Computed values

crystal	symmetry	case	method	remark	result	measured
NiAs-type PtBi	#194	-	r2SCAN	-	electron phonon coupling lambda 0.52; three lowest branches share of lambda 47 %; superconducting temperature 0.74 K; superconducting temperature anisotropic 0.84 K; superconducting temperature by McMillan's formula 0.84 K; superconducting temperature by Allen and Dynes formula 0.85 K	electron–phonon coupling constant 0.5264 (single crystal, by McMillan's formula, McMillan relation from measured Tc and calorimetric Debye temperature), superconducting temperature 1.21 K (B8_1)
CrB-type PrGa	-	-	r2SCAN	-	states at the Fermi level 0.82 per eV per atom	-
Ti4CrPd3	#123	-	r2SCAN	-	absorption of a small sphere in water (400 to 700 nm) 15 μm²/μm³; absorption of a small sphere in water (700 to 1350 nm) 5.2 μm²/μm³	-
Zr2VGa2	#127	-	r2SCAN	-	electrons per atom (filled shells, Zr 4d) 3.1; band centre from the Fermi level (filled shells, Zr 4d) -1.91 eV; electrons per atom (filled shells, V 3d) 3.7; band centre from the Fermi level (filled shells, V 3d) -1.57 eV; electrons per atom (filled shells, Ga 4s) 1.1; band centre from the Fermi level (filled shells, Ga 4s) -6.87 eV	-
CuSnF6	#15	evaluated at temperature T = 300 K	r2SCAN	-	lattice thermal conductivity 2.9 W/(m K); isotopically pure lattice thermal conductivity 2.9 W/(m K); lattice thermal conductivity in 100 nm grains 2.4 W/(m K); lattice thermal diffusivity 1.1 mm²/s; isochoric heat capacity 2.71 MJ/(m³ K); heat capacity weighted anharmonic linewidth percent of frequency 3.7	-
C20H24Mo2N2O8	#2	-	r²SCAN+rVV10	-	elastic constant (C24) 3.6 GPa; elastic constant (C25) -7.2 GPa; elastic constant (C26) -2.1 GPa; elastic constant (C34) 3.4 GPa; elastic constant (C35) -1.2 GPa; elastic constant (C36) -6.2 GPa	-
rocksalt MnO	-	-	r²SCAN+U	-	mean Bader basin volume (Mn) 9.5 Å³; mean Bader basin volume (O) 12.4 Å³	-
ordered Mg0.2Cd0.8O	#82	-	r²SCAN + SOC	The undoped crystal's own electrons and holes change the coefficient by 10 μV/K or more up to 10¹⁸ per cm³ at 600 K and up to 10¹⁹ at 900 K, and the second set's often at heavier doping and lower temperature too. Those values, of which some even have their sign reversed, hang on the gap, and on giving electrons and holes the same relaxation time. r2SCAN usually makes a gap too narrow. HSE06 gives these bands a gap of 1.62 eV	undoped conductivity over relaxation time (a, 600 K) 0.014 ×10¹⁸ per Ω m s; undoped conductivity over relaxation time (a, 900 K) 0.22 ×10¹⁸ per Ω m s; undoped conductivity over relaxation time (c, 600 K) 0.014 ×10¹⁸ per Ω m s; undoped conductivity over relaxation time (c, 900 K) 0.22 ×10¹⁸ per Ω m s	-
V4Pd3	#191	-	r2SCAN	-	energy of formation 0.01 eV per atom	-
Sn3Ge2	Imm2	-1.5% uniaxial strain along [001]	OFR2	-	calculated band gap 0.00 eV	-
wurtzite-stannite Cu2CdSiSe4	-	missing Cu atom, under the most favorable growth conditions for the defect	r²SCAN with HSE06 band edges	-	formation energy with Fermi level at valence band top (charge 0) 0.72 eV; formation energy with Fermi level at valence band top (charge -1) 0.79 eV	-
Ni2NbO5	Pbca	-	r²SCAN+U	-	largest atomic moment 1.66 μB; magnetisation 0.00 T; lead of parallel spins over the best other order -21 meV per magnetic atom	-
MnCo2Sn3	#65	-	r2SCAN	-	volume 17.9 Å³ per atom	-
Hf2InN	R-3m	+2% uniaxial strain along [11-20], other dimensions held	WC	-	density of states within about 0.2 eV of the Fermi level 0.403 states/eV per atom	-
KNa2AuS2	Pnnm	-	r²SCAN+rVV10	-	distance to the next valence band 0.00 eV	-
Mo52W25Ni14Co9 glass	-	-	r2SCAN	a learned potential made the glass; some cells are partly ordered; this method failed its lab check	vibrational thermal conductivity at 300 K 0.70 W/(m K)	-